{"formula": "Ca3SiN3", "sg": "R-3", "case": "at the lattice parameters of Sr3SiN3", "xc": "BLYP", "computed band gap [eV]": 0.83}
{"formula": "Hf2CO", "sg": "Fd-3m", "xc": "DFT-r2SCAN", "computed band gap [eV]": 0.00}
{"formula": "Na2PbI4", "sg": "Cmmm", "case": "(001)-plane biaxial strain: +1.2%", "xc": "DD-RSH-CAM", "computed band gap [eV]": 4.53}
{"formula": "Cs2ScAlF4Cl4", "sg": "I4/mmm", "xc": "SG4", "computed band gap [eV]": 4.39}
{"formula": "Sr2ZnSn2OS6", "sg": "P-421m", "xc": "r2SCAN+D4", "computed band gap [eV]": 2.49, "measured": "band gap 3.52 eV"}
{"formula": "Ga2O3", "sg": "R-3", "xc": "B1WC", "computed band gap [eV]": 4.33, "measured": "Ga2O3 (C2/m): band gap 4.9 eV (direct)"}
{"formula": "Li4Sr4Bi3Sb", "sg": "I4mm", "xc": "DFT-HSE06", "computed band gap [eV]": 1.19}
{"formula": "InGa4PAs4", "sg": "R3m", "case": "at 4 GPa", "xc": "PBEsol+D3(BJ)", "computed band gap [eV]": 0.44}
{"formula": "Ba2Cd2As2O", "sg": "I4/mmm", "xc": "DFT-HSE06", "remark": "doubtful", "computed band gap [eV]": 0.21}
{"formula": "Sn3Zn2CdS3Se3", "sg": "Cm", "xc": "DFT-HSE06", "computed band gap [eV]": 1.08}
{"formula": "NaAgFe2S4", "sg": "Pc", "xc": "DFT-r2SCAN", "computed band gap [eV]": 1.07}
{"formula": "CsFeBP3O11", "sg": "Pnma", "xc": "DFT-HSE06", "computed band gap [eV]": 4.15}
{"formula": "RbH3Te", "sg": "Pnnm", "xc": "DFT-r2SCAN", "computed band gap [eV]": 0.84}
{"formula": "CaVxZr1−xO3 (x = 0.125)", "sg": "Pnma", "case": "random mixed crystal", "xc": "DFT-HSE06", "computed band gap [eV]": 2.73}
{"formula": "Ba3Fe2O6", "sg": "I4/mmm", "xc": "DFT-HSE06", "computed band gap [eV]": 2.99}
{"formula": "TaB2", "sg": "Pmmn", "xc": "DFT-HSE06", "computed band gap [eV]": 0.00, "measured": "TaB2 (phase not stated): band gap 0 eV (metallic, no gap)"}
{"formula": "Pd5Sn", "sg": "Pmmn", "xc": "DFT-HSE06", "computed band gap [eV]": 0.00}
{"formula": "Zr2TaTe6", "sg": "C2/m", "xc": "DFT-r2SCAN", "computed band gap [eV]": 0.00}
{"formula": "K2SrMgBi2", "sg": "P-4m2", "xc": "DFT-HSE06", "computed band gap [eV]": 0.97}
{"formula": "Ca3CoO", "sg": "Pm-3m", "case": "spin spiral with a rotation angle of 120°", "xc": "DFT-r2SCAN", "computed band gap [eV]": 0.00}
{"formula": "NiO", "sg": "R-3m", "case": "-2.25% strain applied along the [11-20] axis", "xc": "DD-PBE0", "computed band gap [eV]": 1.60, "measured": "unstrained NiO (R-3m): band gap 4.0 eV (powder, O K-edge x-ray emission and absorption)"}
{"formula": "AsPO4", "sg": "Pnma", "xc": "GW (G₀W₀@r2SCAN)", "computed band gap [eV]": 7.86}
{"formula": "ordered Mg0.25Cd0.75Te", "sg": "Pmm2", "xc": "CAM-B3LYP", "computed band gap [eV]": 4.34}
{"formula": "CrNi9Sb2", "sg": "P4/mmm", "xc": "DFT-HSE06", "computed band gap [eV]": 0.00}
{"formula": "CdO", "sg": "I4/m", "xc": "DFT-PBEsol", "computed band gap [eV]": 0.26, "measured": "CdO (Fm-3m): band gap 0.8 eV"}
{"formula": "HfSe2S", "sg": "P21/m", "xc": "HSE06+D3", "computed band gap [eV]": 0.89}
{"formula": "CaAuO2", "sg": "C2/m", "xc": "DFT-HSE06", "computed band gap [eV]": 2.48}
{"formula": "HfNiPdSn", "sg": "F-43m", "xc": "DFT-HSE06", "computed band gap [eV]": 0.00}
{"formula": "Ba3Zn4Ge2", "sg": "C2/m", "xc": "DFT-HSE06", "computed band gap [eV]": 0.00}
{"formula": "Ag4Mg5Tl", "sg": "P4/mmm", "case": "(001)-plane biaxial strain: +1.5%", "xc": "DFT (LDA)", "computed band gap [eV]": 0.00}
{"formula": "ScVO4", "sg": "Cmcm", "xc": "DFT-PBEsol", "computed band gap [eV]": 2.98, "measured": "ScVO4 (I41/amd): optical gap 3.49 eV (77 K, lowest band of the luminescence excitation spectrum)"}
{"formula": "ScCuCo2C", "sg": "P4/mmm", "xc": "DFT-r2SCAN", "computed band gap [eV]": 0.00}